DFT results

Task: estimate the r2SCAN result for MgTiN₂ in R3̄m, No. 166.
Answer: B/G 1.28, compressional wave velocity 10.2 km s⁻¹, S-wave velocity VS 6.32 km s⁻¹, mean sound velocity vm 6.97 km s⁻¹, Debye temperature 971 K and minimum lattice thermal conductivity 2.8 W m-1 K-1

Q: What does rev-vdW-DF2 give for ZrW₂SeS₅ in Cm, No. 8?
A: The formation enthalpy is -0.9 eV/atom.

Task: estimate the r2SCAN result for NaZn(SO₄)F in C2/c, No. 15.
Answer: stiffness matrix element C46 4.1 GPa

Task: estimate the r2SCAN+U result for Ag₂Mn₃(P₂O₇)₂ in P1̄, No. 2.
Answer: cell volume per atom 12 Å³/atom
Experiment gives Ag2Mn3(P2O7)2 (P-1) a volume of 12.12 Å³/atom (diffraction).

Q: What does r2SCAN give for ScNi2In in Fm-3m?
A: The interband imaginary permittivity ε″ at 0.5 eV is 25, the interband imaginary permittivity ε″ at 0.75 eV is 26, the interband imaginary permittivity ε″ at 1 eV is 30, the interband imaginary permittivity ε″ at 1.25 eV is 24, the interband imaginary permittivity ε″ at 1.5 eV is 14 and the interband imaginary permittivity ε″ at 2 eV is 14.

Task: estimate the HSE06 result for orthorhombic PtSi in Pnma, No. 62 (+2% uniaxial strain along [001]).
Answer: cell volume per atom 15 Å³/atom
In experiments on unstrained PtSi (Pnma), the volume is 14.95 Å³/atom (diffraction).

Q: What does r2SCAN give for ordered LaGa₁.₅Al₀.₅ in Fmmm, No. 69?
A: The average Bader charge of La is 1.45 e, the average Bader charge of Ga is -1.17 e and the average Bader charge of Al is 0.63 e.

Task: estimate the RPA@r2SCAN result for BS in P3̄m1, No. 164.
Answer: E − E(R3m) -0.41 meV atom⁻¹

Task: estimate the PET-OMat-S (machine-learned potential) result for Mn2Al3Ga3 in C222 (+2.4% biaxial strain in the (001) plane).
Answer: cell volume per atom 15 Å³/atom

Task: estimate the r2SCAN result for Na₂TlNpS₄ in P2/m, No. 10.
Answer: nearest-neighbour Np–S distance 2.55 angstrom, nearest-neighbour Na–S distance 2.84 angstrom and nearest-neighbour Tl–S distance 2.98 angstrom

Q: What does r2SCAN+rVV10 give for Nb₂IrSe₆ in C2/m, No. 12?
A: The optical dielectric constant (real part, 633 nm) is 13 and the imaginary permittivity ε″ at 633 nm is 6.2.

Q: What does r2SCAN give for V₄MoFe in P4/mmm, No. 123?
A: The slope of ln(magnetic moment) vs. ln(volume) is 4.09 and the bulk modulus of elasticity is 172 GPa.

Task: estimate the r2SCAN result for Pr₆Fe₁₃Pb in I4/mcm, No. 140.
Answer: density of electronic states at εF 0.71 per eV per atom

Q: What does r2SCAN+U give for ZnNi₇Fe₁₆O₃₂ in P1, No. 1?
A: The number of electrons in occupied 3d states per Zn atom is 9.9, the mean energy of the filled zinc 3d states measured from the valence band edge is -4.68 eV, the number of electrons in occupied 3d states per Ni atom is 8.2, the mean energy of the filled nickel 3d states measured from the valence band edge is -2.70 eV, the number of electrons in occupied 3d states per Fe atom is 5.7 and the mean energy of the filled iron 3d states measured from the valence band edge is -5.94 eV.

Q: What does WC give for NbGa in Cmmm, No. 65?
A: The softest optical mode frequency at q = 0 (negative if unstable) is 79.71 cm⁻¹.

Q: What does r2SCAN give for Ti₂NbBi in P4/mmm, No. 123?
A: The average Bader charge of Ti is 0.80 e, the average Bader charge of Nb is -0.45 e and the average Bader charge of Bi is -1.16 e.

Task: estimate the r2SCAN result for YAu₄ZnAl₂ in R3̄m, No. 166.
Answer: interband imaginary permittivity ε″ at 3 eV 11 and interband imaginary permittivity ε″ at 5 eV 5.5

Task: estimate the r2SCAN+rVV10 result for OsOF₃ in Cmcm, No. 63.
Answer: density-of-states mass md* for holes 4.5 m0, 300 K effective density of valence-band states NV 2.4e+20 cm^-3 and splitting between the top valence band and the next same-spin band 0.00 eV

Q: What does r2SCAN+rVV10 with dielectric-dependent hybrid r2SCAN band edges give for tetragonal ZnGeP₂(101) on tetragonal ZnGeAs₂(101), fit 2 (remark: not checked against measurements)?
A: The valence band offset ΔEv (positive if lower in the substrate) is -0.51 eV and the conduction band offset ΔEc (positive if lower in the substrate) is 0.39 eV.

Q: What does r2SCAN give for YMnPt6 in P4/mmm?
A: The Drude plasma frequency is 4.80 eV, the root-mean-square Fermi velocity is 4.15 ×10⁵ m/s, the ρ0 × λ is 10.1 ×10⁻¹⁶ Ω m², the lowest plasma frequency ωp is 4.26 eV, the largest principal plasma frequency is 5.05 eV and the ρλ product along the best axis is 9.43 ×10⁻¹⁶ Ω m².

Task: estimate the HSE06+D3 result for O₂IF in Cc, No. 9.
Answer: hole eff. mass (directional harmonic avg.) 1.976 m0

Q: What does r2SCAN+rVV10 give for the (001) surface of K2Na3SiP3 in Pnma (ending in Na over P, from the bulk band edges)?
A: The surface ionization potential (IP) is 3.3 eV.

Q: What does r2SCAN give for Ti₆AuSn in Pm3̄, No. 200?
A: The density of electronic states at εF is 0.61 per eV per atom.

Task: estimate the r2SCAN result for the ScTaO₄(010) surface in Pnc2, No. 30 (outermost layer O, subsurface O and ScTa, from the bulk band edges).
Answer: surface ionization potential (IP) 8.9 eV

Q: What does r2SCAN+U give for Cu₂VO₃(AsO₄) in Cm, No. 8?
A: The average Bader charge of Cu is 1.33 e, the average Bader charge of V is 2.33 e, the average Bader charge of As is 2.85 e and the average Bader charge of O is -1.12 e.

Task: estimate the r2SCAN+rVV10 result for rock salt ErSb in Fm3̄m, No. 225.
Answer: bulk modulus K 69 GPa

Task: estimate the r2SCAN+U result for ZnMn₂O₄ in I4₁/a, No. 88.
Answer: splitting between the top valence band and the next same-spin band 0.06 eV

Q: What does PBEsol give for neutral interstitial H in ScRhIn₅ in P4/mmm, No. 123 (28-atom cell, from the pure elements)?
A: The ΔEf is 0.4 eV.

Q: What does r2SCAN+D3(BJ) give for C₁₀H₁₀Cl₂HgN₆O₂ in P1̄, No. 2?
A: The cell volume per atom is 11 Å³/atom.
When C10H10Cl2HgN6O2 (P-1) is measured, the volume is 11.54 Å³/atom (298 K, diffraction).

Task: estimate the r2SCAN result for DyMn6Sn6 in P6/mmm.
Answer: total mag. moment w/o 4f contribution 0.00 μB per formula unit

Task: estimate the r2SCAN result for Na3ThF7 in Cm.
Answer: formation enthalpy -3.6 eV/atom

Task: estimate the r2SCAN+rVV10 result for non-crystalline In₀.₇₇Zn₀.₂₃O₁.₃₈ (remark: a learned potential made the glass).
Answer: harmonic phonon specific heat at 500 K 0.434 J/g·K and harmonic phonon specific heat at 600 K 0.445 J/g·K